crystal & space group & lab value & functional & remark & ratio of bulk modulus to shear modulus & longitudinal wave velocity [km s⁻¹] & transverse sound velocity [km s⁻¹] & average speed of sound [km s⁻¹] & Debye temperature θ$_{D}$ [K] & minimum lattice thermal conductivity [W/m·K] \\
\hline
HfPd$_{6}$Ag & P4/mmm, no. 123 & - & DFT-r2SCAN & metallic, and in good metals electrons carry most of the heat & 3.14 & 4.44 & 2.10 & 2.36 & 281 & 0.77 \\
chromium(III) selenide (Cr$_{2}$Se$_{3}$) & C2/m, no. 12 & Cr2Se3 (R-3): longitudinal speed of sound = 4.098 km/s (polycrystal, quoted from Zhang et al.), transverse speed of sound = 2.5 km/s (polycrystal, quoted from Zhang et al.) & DFT-r2SCAN & metallic, and in good metals electrons carry most of the heat & 1.71 & 4.76 & 2.73 & 3.03 & 332 & 0.77 \\
CaLaIrO$_{6}$ & P$\bar{3}$1c, no. 163 & - & DFT-r2SCAN & - & 2.65 & 5.29 & 2.65 & 2.97 & 362 & 0.99 \\
Hf$_{2}$FePdCu$_{2}$Al$_{2}$ & P$\bar{4}$m2, no. 115 & - & DFT-r2SCAN & metallic, and in good metals electrons carry most of the heat & 2.73 & 4.82 & 2.39 & 2.68 & 324 & 0.88 \\
ScMgAgGa & F$\bar{4}$3m, no. 216 & - & DFT-r2SCAN & metallic, and in good metals electrons carry most of the heat & 2.11 & 4.82 & 2.60 & 2.90 & 326 & 0.80 \\
Ba$_{3}$Ag$_{2}$Al$_{9}$ & Immm, no. 71 & - & DFT-r2SCAN & metallic, and in good metals electrons carry most of the heat & 1.46 & 4.73 & 2.83 & 3.13 & 325 & 0.70 \\
NdNi2Ge2 & I4/mmm & - & DFT-r2SCAN & metallic, and in good metals electrons carry most of the heat & 2.25 & 4.91 & 2.59 & 2.90 & 338 & 0.86 \\
Hf$_{3}$Ti$_{3}$CoTe$_{2}$ & P$\bar{6}$2m, no. 189 & - & DFT-r2SCAN & metallic, and in good metals electrons carry most of the heat & 1.86 & 4.79 & 2.68 & 2.98 & 335 & 0.80 \\
In$_{4}$Ge & C2/m, no. 12 & - & DFT-r2SCAN & metallic, and in good metals electrons carry most of the heat & 5.55 & 2.78 & 1.06 & 1.20 & 122 & 0.32 \\
BiGa$_{2}$Se$_{4}$ & P4/nnc, no. 126 & - & r²SCAN+rVV10 & - & 1.26 & 3.02 & 1.88 & 2.07 & 205 & 0.42 \\
Ti$_{6}$Sn$_{5}$ & Immm, no. 71 & - & DFT-r2SCAN & metallic, and in good metals electrons carry most of the heat & 1.74 & 5.29 & 3.02 & 3.35 & 371 & 0.87 \\
Sc$_{3}$SbSe$_{2}$ & C2/c, no. 15 & - & DFT-r2SCAN & metallic, and in good metals electrons carry most of the heat & 1.73 & 5.20 & 2.97 & 3.31 & 351 & 0.79 \\
Y2Mg3Au4 & P-3m1 & - & DFT-r2SCAN & metallic, and in good metals electrons carry most of the heat & 3.95 & 3.35 & 1.46 & 1.65 & 178 & 0.46 \\
YCo$_{4}$Al & P$\bar{6}$m2, no. 187 & - & DFT-r2SCAN & metallic, and in good metals electrons carry most of the heat & 2.19 & 5.64 & 3.01 & 3.36 & 412 & 1.1 \\
Sr$_{2}$Pt$_{2}$Ag & Immm, no. 71 & - & DFT-r2SCAN & metallic, and in good metals electrons carry most of the heat & 2.68 & 3.47 & 1.73 & 1.94 & 200 & 0.46 \\
BiGaAsO$_{6}$ & P$\bar{3}$1c, no. 163 & - & DFT-r2SCAN & metallic, and in good metals electrons carry most of the heat & 1.90 & 6.26 & 3.48 & 3.88 & 513 & 1.5 \\
MnGaRuO$_{6}$ & P4$_{2}$nm, no. 102 & - & r²SCAN+U & - & 2.30 & 7.84 & 4.11 & 4.60 & 636 & 1.9 \\
GaRuSbO$_{6}$ & P4$_{2}$nm, no. 102 & - & DFT-r2SCAN & - & 1.99 & 7.60 & 4.17 & 4.65 & 628 & 1.8 \\
monoclinic cesium hydrogen sulfate & - & - & DFT-r2SCAN & - & 2.24 & 2.97 & 1.57 & 1.76 & 206 & 0.53 \\
La3Mg3Au2In & P-62m & - & DFT-r2SCAN & metallic, and in good metals electrons carry most of the heat & 2.72 & 3.41 & 1.70 & 1.90 & 191 & 0.43 \\
monoclinic CuMnO$_{2}$ & - & - & r²SCAN+U & - & 2.83 & 5.92 & 2.90 & 3.26 & 429 & 1.3 \\
Zr$_{6}$In$_{2}$S & Fm$\bar{3}$m, no. 225 & - & DFT-r2SCAN & - & 2.60 & 4.87 & 2.46 & 2.75 & 291 & 0.69 \\
SrPd$_{4}$B & P6/mmm, no. 191 & - & DFT-r2SCAN & metallic, and in good metals electrons carry most of the heat & 2.56 & 4.66 & 2.36 & 2.65 & 309 & 0.80 \\
MnRh$_{5}$Ga$_{4}$ & P4/mmm, no. 123 & - & DFT-r2SCAN & metallic, and in good metals electrons carry most of the heat & 2.26 & 5.59 & 2.95 & 3.30 & 411 & 1.1 \\